## AsH9N2O4 (P21/c, Z = 4, 293 K, diffraction)
Experimental results
volume of the conventional unit cell: 576.9 Å³, or 9.01 Å³ per atom

## TmNi2Ge2 (CeAl2Ga2 type, I4/mmm, 10 atoms per cell)
Experimental results
volume of the conventional unit cell: 155.8 Å³, or 15.58 Å³ per atom

## PuAl3 (hexagonal, P63/mmc, Z = 6)
Experimental results
volume of the conventional unit cell: 461 Å³, or 19.21 Å³ per atom

## Cd2CuP2O8 (P-1, 13 atoms per cell, 295 K, diffraction)
Experimental results
volume of the conventional unit cell: 162.6 Å³, or 12.51 Å³ per atom

## Na (bcc, Im-3m, 2 atoms per cell, near the 23 K martensitic transition)
Experimental results
volume of the conventional unit cell: 75.69 Å³, or 37.84 Å³ per atom

## Lu4Zn5Ge6 (Cmc21, Z = 4)
Experimental results
volume of the conventional unit cell: 1155 Å³, or 19.25 Å³ per atom

## SmN (NaCl type, Fm-3m, Z = 4)
Experimental results
volume of the conventional unit cell: 128.7 Å³, or 16.09 Å³ per atom

## TiO2 (anatase, I41/amd, Z = 4)
Experimental results
volume of the conventional unit cell: 136.2 Å³, or 11.35 Å³ per atom

## DyNiSn (Pnma, 12 atoms per cell, diffraction)
Experimental results
volume of the conventional unit cell: 243.1 Å³, or 20.26 Å³ per atom

## C8H8F4O8Zn (P-1, Z = 1, 293 K, diffraction)
Experimental results
volume of the conventional unit cell: 290.5 Å³, or 10.02 Å³ per atom

## PrZn (Pm-3m, Z = 1, diffraction)
Experimental results
volume of the conventional unit cell: 50 Å³, or 25.00 Å³ per atom

## Na2NiCrF7 (Imma, 44 atoms per cell, powder)
Experimental results
volume of the conventional unit cell: 544.5 Å³, or 12.37 Å³ per atom

## HgSe (zincblende, F-43m, Z = 4, 298 K)
Experimental results
volume of the conventional unit cell: 225.2 Å³, or 28.15 Å³ per atom

## MgO (face-centred cubic, Fm-3m, Z = 4)
Experimental results
volume of the conventional unit cell: 74.78 Å³, or 9.35 Å³ per atom

## CuInTe2 (I-42d, 16 atoms per cell, polycrystal, 300 K, X-ray diffraction)
Experimental results
volume of the conventional unit cell: 473.2 Å³, or 29.58 Å³ per atom

## Gd2Fe17 (P63/mmc, Z = 2, diffraction)
Experimental results
volume of the conventional unit cell: 521.7 Å³, or 13.73 Å³ per atom

## LiNbO3 (R3c, hexagonal axes, Z = 6, diffraction)
Experimental results
volume of the conventional unit cell: 316.6 Å³, or 10.55 Å³ per atom

## BN (zincblende, F-43m, Z = 4, X-ray powder diffraction)
Experimental results
volume of the conventional unit cell: 47.28 Å³, or 5.91 Å³ per atom

## BaNaH3Pd (P63/mmc, 12 atoms per cell, single crystal, 150 K, single-crystal X-ray diffraction)
Experimental results
volume of the conventional unit cell: 192.1 Å³, or 16.01 Å³ per atom

## SmAlO3 (Pnma, 20 atoms per cell, diffraction)
Experimental results
volume of the conventional unit cell: 209.2 Å³, or 10.46 Å³ per atom

## Mn3O4 (tetragonal, I41/amd, 28 atoms per cell)
Experimental results
volume of the conventional unit cell: 313.4 Å³, or 11.19 Å³ per atom

## C6H6O2N3Cl (Pc, Z = 2, 293 K, diffraction)
Experimental results
volume of the conventional unit cell: 385.9 Å³, or 10.72 Å³ per atom

## MnF2 (tetragonal, distorted rutile, P42/mnm, 6 atoms per cell)
Experimental results
volume of the conventional unit cell: 78.61 Å³, or 13.10 Å³ per atom

## ScAu (Pm-3m, Z = 1, experimental lattice constant quoted from earlier work)
Experimental results
volume of the conventional unit cell: 38.24 Å³, or 19.12 Å³ per atom